Calculated properties

r²SCAN predicts that RhPt2Cu (space group I4/mmm) has an imaginary part of the dielectric constant due to interband transitions at 0.5 eV of 114, an imaginary part of the dielectric constant due to interband transitions at 0.75 eV of 79, an imaginary part of the dielectric constant due to interband transitions at 1 eV of 59, an imaginary part of the dielectric constant due to interband transitions at 1.25 eV of 60, an imaginary part of the dielectric constant due to interband transitions at 1.5 eV of 64 and an imaginary part of the dielectric constant due to interband transitions at 2 eV of 32.

r²SCAN gives Tl3BO3 (space group P63/m) an average on-site harmonic force constant for thallium of 60 N/m, an average on-site harmonic force constant for boron of 555 N/m and an average on-site harmonic force constant for oxygen of 251 N/m.

r²SCAN predicts that Dy3GaS6 (space group Cmc21) (at 600 K) has a 50% quantile of the κL-weighted phonon frequency distribution of 38 cm^-1 and a 90% quantile of the κL-weighted phonon frequency distribution of 87 cm^-1.

r²SCAN predicts that Mg6Sb2N (space group Fm-3m) has a wavelength of the dip in R(λ) of 520 nm and a R_min at the reflectivity dip of 41 %.

r²SCAN gives Zr3CoNiPdAl3 (space group P-6) a per-atom electron population of the occupied Zr(4d) states of 3.1, a barycentre of the filled part of the Zr 4d band referenced to the Fermi energy of -2.28 eV, a per-atom electron population of the occupied Co(3d) states of 7.8, a barycentre of the filled part of the Co 3d band referenced to the Fermi energy of -2.03 eV, a per-atom electron population of the occupied Ni(3d) states of 8.9 and a barycentre of the filled part of the Ni 3d band referenced to the Fermi energy of -2.24 eV.

Boltzmann equation in PET-MAD, on a structure that the potential relaxed and DFT didn't gives beta-Y2Si2O7 (space group C2/m) (temperature: 300) a proportion of lattice thermal conductivity due to interband phonon tunnelling at room temperature (Boltzmann transport, machine-learned interatomic potential) of 3.23 %, a fractional four-phonon scattering rate Γ4/Γ_tot of heat-carrying phonons at room temperature from the Boltzmann transport equation (BTE) using an ML interatomic potential of 10.8 %, a κ-weighted median phonon MFP (MLIP, BTE, 300 K) of 36.5 nm, a κ_lat (a axis, 300 K, MLIP-BTE) of 10.73 W m-1 K-1, a lattice contribution to the thermal conductivity along b at room temperature (Boltzmann transport, ML interatomic potential) of 6.56 W m-1 K-1 and a c-axis lattice thermal conductivity at room temperature from the Boltzmann transport equation with a machine-learned potential of 8.08 W m-1 K-1. In experiments on Y2Si2O7 (C2/m), the thermal conductivity is 5.4 W/(m K) (295 K) and the thermal conductivity is 6.3 W/(m K) (polycrystal, 295 K, steady-state thermoreflectance).

HSE gives Co2Rh4Ni5 (space group P-1) a net magnetic moment μ of 1.18 Bohr magnetons per atom.

r²SCAN gives Mg3Zr2TiN6 (space group C2/m) a size of the Ti NMR quadrupolar coupling CQ of 8.64 MHz and a highest-frequency Ti NQR line of 1.78 MHz.